crystal; symmetry; system; method; remark; result; measured
Mg3Zn9Al2; Immm; -; r2SCAN; -; "interband part of Im ε(ω) at a photon energy of 3 eV 12; interband part of Im ε(ω) at a photon energy of 5 eV 1.9"; -
ZrOF2; Pca21, No. 29; holes; r2SCAN + spin-orbit coupling; -; "maximum S²σ/τ at room temperature 9.6 ×10¹⁰ W/(m K² s); maximum S²σ/τ at 600 K 27 ×10¹⁰ W/(m K² s); maximum S²σ/τ at 900 K 38 ×10¹⁰ W/(m K² s)"; -
Pd3Ba2O5; Cmmm, No. 65; under an applied pressure of 20 GPa; OFR2; -; density of electronic states g(E) within roughly 0.2 eV on either side of the Fermi level 0.544 states/eV per atom; -
Ca3Pd4Sb2; C2/m; -; r2SCAN; -; DOS at EF 0.22 per eV per atom; -
BaIn6; Cmcm; -; r2SCAN; -; "mean Bader atomic volume of barium 29.4 Å3; mean Bader atomic volume of indium 30.2 Å3"; -
HfP2O7; P-1, No. 2; -; r2SCAN; -; average electron effective mass 1.90 m_e; -
SnSi4C5; Imm2; -; GFN1-xTB (tight binding); doubtful; average electron effective mass 0.44 m_e; -
brownmillerite-type FeMnCa2O5; -; -; r2SCAN+U; -; "C44 69.8 GPa; C55 61.3 GPa; C66 69.7 GPa"; -
CoSO4; F-43m, No. 216; -; r2SCAN+U; -; "energy above the convex hull 131 meV/atom; ρ 2.12 g/cm³"; CoSO4 (H0_9 type, Pnma): density = 3.71 g/cm³
Sc4AsTe3; Cmmm, No. 65; -; r2SCAN+rVV10; -; density of electronic states g(E) within roughly 0.2 eV on either side of the Fermi level 0.555 states/eV per atom; -
ZnPd6Ta; P4/mmm, No. 123; neutral C interstitial defect, 32 atoms per supercell, pure elements as reference; r2SCAN; -; energy of formation 1.56 eV; -
Sn2Mn3Ge(10-10) surface; P6/mmm, No. 191; outermost layer half a plane of MnGe, subsurface Sn; r2SCAN; -; "change in distance of the outermost Mn atoms from the slab midplane on relaxation 0.14 Å; change in distance of the outermost Ge atoms from the slab midplane on relaxation -0.08 Å"; -
post-perovskite IrCaO3; -; -; LAK; in its own antiferromagnetic order; magnetic moment 0.00 μB/atom; saturation moment per atom = 0.008 μB (polycrystal, 5 K, SQUID magnetometry)
SnCoAg2S4; I-4, No. 82; +1% (001) biaxial strain; HSEsol; -; highest spin magnetic moment among all atomic sites 2.510 μ_B; -
Zn2CuBa; R3m, No. 160; -; r2SCAN; -; "wavelength at the reflectance minimum 410 nm; reflectance at the dip minimum 27 %"; -
Ga2Ta(010) surface; Cmcm, No. 63; outermost layer 2 Ga, subsurface Ta; r2SCAN; -; work function Φ 4.29 eV; -
CaMgPd5P2; P4/mmm; -; r2SCAN; -; "CIELAB lightness L* 83; colour parameter a* 1; color parameter b* 5; C* (CIELAB color) 6"; -
chalcopyrite AlCuS2; -; +2% (110) biaxial strain; r2SCAN; -; strain along the (110) plane normal -1.494 %; -
Sn2Cs3Cl7; I4/mmm, No. 139; -; r2SCAN+rVV10 shifted to the HSE06 gap; -; "real part of the refractive index at 589 nm with the electric field perpendicular to c 2.25; refractive index nc at 589 nm 2.06"; -
BaAl2C2; P-3m1; on the lattice of SrAl2C2; PBEsol; -; density of electronic states g(E) within roughly 0.2 eV on either side of the Fermi level 0.223 states/eV per atom; -
Hg5S4Te; I-4, No. 82; -; MACE-MPA-0 (machine-learned potential); -; cell volume per atom 29.0 Å³ per atom; -
sinoite (Si2N2O); -; missing Si atom; HSE06; "v_Si(-3) may not be converged; v_Si(-4) may not be converged; v_Si can rearrange into a lower defect"; "transition level (3−/4−) above Ev 4.49 eV; transition level (3−/4−) below Ec 2.11 eV"; -
LiBe2GaTe4; I-42m; -; HSEsol; -; theoretical energy band gap 2.00 eV; -
PbCl2-type SnCl2; -; -; r2SCAN+rVV10; -; bulk modulus B0 21 GPa; bulk modulus = 31 GPa